Computed values

LiLa2Ir4Ge3 (P-4m2) by r²SCAN => CIE 1976 lightness 77, a* (CIELAB colour) -4, CIELAB b* 1, chroma in the CIE L*a*b* colour space 4
LaAl4Cm3O12 (R32, #155) by r²SCAN => ab-plane hole mass 1.7 mₑ, hole effective mass along c 2.8 mₑ
C26H42N4 (P-1, #2) by r2SCAN+rVV10 => calculated bandgap energy 3.02 eV
Ti-Cr-Fe compound Ti2Cr3Fe (R-3m, #166) by r2SCAN+SOC => BH_max limit 17 kJ/m³, spin magnetization 0.29 T
AgC2N3(11-20) surface (P3121, #152), N termination above 2 C, 2 N, N, 2 Ag (out of Ag3C2N4) and 2 C and, on the other side, AgC2N4 (out of Ag3C2N4) termination above 2 C, 2 N, Ag3C2N4 and 2 C by r2SCAN+rVV10 => mean surface excess energy per unit area 0.23 J/m^2, occupied surface-state energy relative to the VBM 0.44 eV, average isotropic surface stress (positive = tensile) 0.1 N/m
calcium gold tin selenide CaAu2SnSe4 (I222, #23), electrons by r2SCAN+SOC => S (600 K, doping 1e+18 cm⁻³) -541 μV/K, S (600 K, doping 1e+19 cm⁻³) -346 μV/K, S (600 K, doping 1e+20 cm⁻³) -177 μV/K, S (600 K, doping 1e+21 cm⁻³) -82 μV/K
CdZrSi2O7 (C2), -3% uniaxial strain along [100] by BEEF-vdW => calculated min. direct gap 4.058 eV
CsK2C2O6 (C2/m, #12) by r²SCAN => average Bader charge of Cs 0.91 e, average Bader charge of K 0.88 e, average Bader charge of C 2.37 e, average Bader charge of O -1.24 e
Mg-Cd-Sc-Ga compound Mg2CdSc6Ga3 (Cmmm, #65) by PET-OMat-S (machine-learned potential) => frequency of the lowest Γ-point optical mode (negative values denote imaginary frequencies) 49.40 cm-1
Ca-La-Bi compound Ca2La3Bi3 (P63/mcm, #193) by r2SCAN+rVV10 (remark: metallic, and in good metals electrons carry most of the heat) => B/G ratio 1.82, longitudinal sound velocity v_L 3.40 km/s, sound velocity v_T (shear mode) 1.92 km/s, average sound speed v_avg 2.13 km/s, θ_D 198 K, theoretical minimum κ_L 0.39 W m⁻¹ K⁻¹
TiPtCuGa (F-43m) by r²SCAN => density of states at the Fermi level 0.30 per eV per atom
Ca2GaRuO6 (P21/c), at 600 K by r²SCAN => phononic part of the thermal conductivity 3.7 W m⁻¹ K⁻¹, phonon thermal conductivity of the isotopically pure crystal 3.7 W m⁻¹ K⁻¹, lattice thermal conductivity at a grain size of 100 nm 3.2 W m⁻¹ K⁻¹, lattice thermal diffusivity (D_lat) 1.1 mm²/s, volumetric specific heat at constant volume 3.48 MJ/(m³ K), specific-heat-weighted anharmonic phonon linewidth in percent of frequency 4.7
FeNF2 (C2/m, #12) by HSE06 => calculated bandgap energy 4.03 eV
ordered Ge0.75Si0.25C (Pm, #6), silicon-site tin, substituted fraction x = 1/4 by LDA => density of electronic states g(E) within roughly 0.4 eV on either side of the Fermi level 0.251 states/eV per atom
CsCN7 (P212121, #19) by r²SCAN => electron effective mass for density of states calculations 8.8 mₑ, effective density of states at the conduction band edge at room temperature 6.6e+20 per cm³, energy separation between the two lowest conduction bands 0.00 eV, m_h* 9.3 mₑ, m_h* (DOS) 18 mₑ, effective density of states at the valence band edge at room temperature 1.8e+21 per cm³
OsP3O9 (P-1, #2) by r²SCAN => occupation n_5d per Os atom 6.1, occupied Os 5d band center relative to the valence band maximum -2.25 eV, occupation n_3p per P atom 0.9, occupied P 3p band center relative to the valence band maximum -8.35 eV, occupation n_2p per O atom 4.7, occupied O 2p band center relative to the valence band maximum -6.21 eV
La-Ag compound La3Ag5 (Fdd2, #43) by r²SCAN => heat of formation -0.24 eV atom⁻¹
chalcopyrite InAgSe2, Se 3d5/2 core level by HSE06 => electron binding energy with the valence band edge E_v taken as zero 52.83 eV
TiTa2Nb2 (C2/m) by r²SCAN => density of states at the Fermi level 1.55 per eV per atom
orthorhombic LaScO3 (Pnma) by HSE06 => calculated direct band gap 5.87 eV, calculated fundamental gap including spin–orbit effects 5.85 eV, ρ 5.81 g/cm^3, decomposition energy ΔE_d (compound minus competing phases) -43 meV atom⁻¹ [experiment: band gap 6.0 eV (onset of optical conductivity), density 5.786 g/cm³ (perovskite, from unit-cell volume)]
francium copper vanadium telluride Fr2Cu2VTe4 (C222, #21) by r2SCAN+rVV10 => magnetic moment per atom 0.11 μB per atom
lanthanum palladium silicide LaPd3Si (P4mm, #99) by r²SCAN => interband contribution to ε_2 at 0.5 eV 76, interband contribution to ε_2 at 0.75 eV 40, interband contribution to ε_2 at 1 eV 25, interband contribution to ε_2 at 1.25 eV 24, interband contribution to ε_2 at 1.5 eV 22, interband contribution to ε_2 at 2 eV 14
Y2O3(110)/InSe(0001) [P63/mmc] junction by r2SCAN+rVV10 => interface separation energy 0.37 J/m^2, shortest nearest-neighbour distance across the interface 2.84 Å, potential step due to the interface dipole -0.35 eV
AcO2H2Cl (P21/m, #11) by r²SCAN => hull distance 0.0 meV atom⁻¹, atomisation energy per atom 4.87 eV atom⁻¹, ρ 5.61 g/cm^3, formation energy per atom including spin-orbit coupling -2.342 eV atom⁻¹